Calculated properties

| Compound | Space group | Case | Functional | Cell volume per atom [Å^3/atom] | measured |
|---|---|---|---|---|---|
| tetragonal BCo2Zn2 | P4/mbm | - | r²SCAN | 11 | - |
| monoclinic Ag3Pd2Y2 | C2/m | - | r²SCAN | 20 | - |
| MnGa3As4 | P-43m | - | r²SCAN | 23 | - |
| Mn2NSe | I-42d | - | r²SCAN | 16 | - |
| Nb5Te4 | I4/m | +3% uniaxial strain along [001] | PET-OMat-S (machine-learned potential) | 23 | unstrained Nb5Te4 (I4/m): volume = 21.63 Å³/atom (diffraction) |
| rhombohedral sodium indate | R-3m | - | GGA-PBEsol | 12 | - |
| Ba2CaTaSe6 | C2/m | - | GGA-PBEsol | 28 | - |
| hexagonal NaRh2Sn | P63/mmc | treated as non-magnetic | r²SCAN | 23 | - |
| cubic sodium monoxide | Fm-3m | - | r²SCAN | 14 | volume = 14.25 Å³/atom (diffraction) |
| hexagonal Ag3Al | P-6m2 | - | GGA-PBEsol | 16 | - |
| tetragonal CuSiSr | P4/nmm | - | GGA-PBEsol | 21 | - |
| orthorhombic Ca2Pt2Zn | Immm | - | r2SCAN+SOC | 21 | - |
| monoclinic ordered In0.6Al0.4Sb | C2/m | - | PET-OMat-S (machine-learned potential) | 27 | - |
| Sr2AlTaN4 | I-4 | - | HSE | 16 | - |
| rhombohedral AlGaI6Sn | R3 | - | HSE06+D3 | 43 | - |
| Na3W2N5 | I41 | - | r²SCAN | 16 | - |
| tetragonal AsCsP2Zn4 | P4/mmm | - | GGA-PBEsol | 21 | - |
| monoclinic FeNaS2 | C2/c | - | r²SCAN | 22 | FeNaS2 (I222): volume = 22.84 Å³/atom (diffraction) |
| Sr15Ca4Mg | P4/mmm | - | r²SCAN | 52 | - |
| tetragonal BiGa2Ir4Nb4Sb | I-4 | - | MACE-MPA-0 (machine-learned potential) | 20 | - |
| monoclinic As2BaGeO8 | C2/m | under biaxial strain of -1% in the (001) plane | r²SCAN | 14 | - |
| monoclinic S4TiW | Cm | - | r2SCAN+rVV10 | 18 | - |
| triclinic Ga4In2O9 | P-1 | - | r²SCAN | 12 | - |
| Mo2Co3Si4 | Imm2 | +3.6% biaxial strain in the (001) plane | MACE-MPA-0 (machine-learned potential) | 14 | - |
| tetragonal Ni2ZnZr | P4/mmm | - | GGA-PBEsol | 14 | - |
| rhombohedral Cu4In3Sb2Sn3 | R3m | - | r²SCAN | 22 | - |
| CrPt2Cd | P4/mmm | +2.4% uniaxial strain along [110] | MACE-MPA-0 (machine-learned potential) | 16 | - |
| trigonal CuScSe2 | P3m1 | - | r2SCAN+SOC | 25 | - |
| A15 CoV3 | - | under biaxial strain of +2% in the (110) plane | PET-OMat-S (machine-learned potential) | 13 | - |
| anti-K2NiF4-type Br2K4O | - | - | GGA-PBEsol | 31 | volume = 31.25 Å³/atom (diffraction) |
| Cs3CaCe3S8 | R-3m | - | r2SCAN+rVV10 | 32 | - |
| tetragonal Ga2Se2Te | I41md | under biaxial strain of -1.5% in the (110) plane | GGA-PBEsol | 28 | unstrained Ga2Se2Te (I41md): volume = 28.26 Å³/atom (diffraction) |